r2SCAN+rVV10 run on (100) Ruddlesden–Popper Ba3Hf2S7 surface (space group #139), outermost layer Ba3Hf2S7, subsurface Ba3Hf2S7 finished: outer atoms move out from slab middle (Ba) = -0.42 Å, outer atoms move out from slab middle (Hf) = -0.11 Å
r2SCAN run on UReB3 (space group #194) finished: volume = 11.3 Å³ per atom; vs measured: volume 11.40 Å³/atom (diffraction)
r2SCAN run on Sr2CuInO3Se (space group P4/nmm) (remark: without LO-TO splitting) finished: highest zone-center phonon = 631 cm⁻¹
r2SCAN run on (11-20) KMgSbCl6 surface (space group #149), thickness t = 6.7 Å finished: surface energy = 0.14 J/m²
PBEsol run on Mo2W3Ni (space group #38), external pressure of 8 GPa finished: volume = 14.5 Å³ per atom
r2SCAN+U run on Fe10OF19 (space group #1) finished: field gradient Vzz (O) = -3.55 ×10²¹ V/m², field gradient's asymmetry (O) = 0.69, quadrupole coupling size (O) = 2.19 MHz, highest NQR line (O) = 0.612 MHz
GW (G₀W₀@r2SCAN) run on Ca4Al6O12Te (space group I-43m) finished: calculated least direct gap = 5.49 eV, quasiparticle weight at valence top = 0.81, quasiparticle weight at conduction bottom = 0.85, calculated band gap with spin-orbit coupling = 5.30 eV, calculated least direct gap with spin-orbit coupling = 5.30 eV
HSE06 + SOC run on NaZnZr2F11 (space group C2/m), electrons (remark: The electrons are so heavy that they may hop rather than move in bands, which the calculation assumes) finished: Seebeck coefficient at 300 K (doping 1e+18 per cm³) = -783 μV/K, Seebeck coefficient at 300 K (doping 1e+19 per cm³) = -584 μV/K, Seebeck coefficient at 300 K (doping 1e+20 per cm³) = -385 μV/K, Seebeck coefficient at 300 K (doping 1e+21 per cm³) = -182 μV/K
r2SCAN run on TlAgZnF6 (space group #163) finished: electron density of states mass = 0.57 m_e, effective density of conduction states at 300 K = 1.1e+19 per cm³, distance to the next conduction band = 0.89 eV, hole mass = 5.1 m_e, hole density of states mass = 16 m_e, effective density of valence states at 300 K = 1.7e+21 per cm³
r2SCAN run on Mg5Zn12Ga2 (space group #12) finished: states at the Fermi level per eV per atom of its element (Zn 3d) = 0.007, states at the Fermi level per eV per atom of its element (Ga 4s) = 0.067, states at the Fermi level per eV per atom of its element (Ga 4p) = 0.34
r2SCAN run on Y2Rh3CuGa4 (space group P-4m2) finished: width of hyperbolic range = 0.00 eV, mean interband ε2 from 800 to 2500 nm = 42
r2SCAN run on BaCa2Y6O12 (space group P-6) finished: refractive indices for light polarised (across c) = 1.969, refractive indices for light polarised (along c) = 2.001
GW (G₀W₀@HSE06) run on In3AlSb4 (space group #25) finished: calculated smallest direct gap = 0.907 eV
r2SCAN run on HfSn2 (space group #70) finished: interband ε2 (3 eV) = 21, interband ε2 (5 eV) = 13
HSE06 run on Zn2P2S6 (space group P-1) finished: calculated least direct gap = 3.93 eV, calculated band gap with spin-orbit coupling = 3.77 eV; vs measured: Zn2P2S6 (C2/m): band gap 3.4 eV
r2SCAN+rVV10 run on C18H28N2Si2 (space group #2) finished: hole mass (at 2° from b) = 1.4 m_e, hole mass (at 18° from the normal to the ab plane) = 39 m_e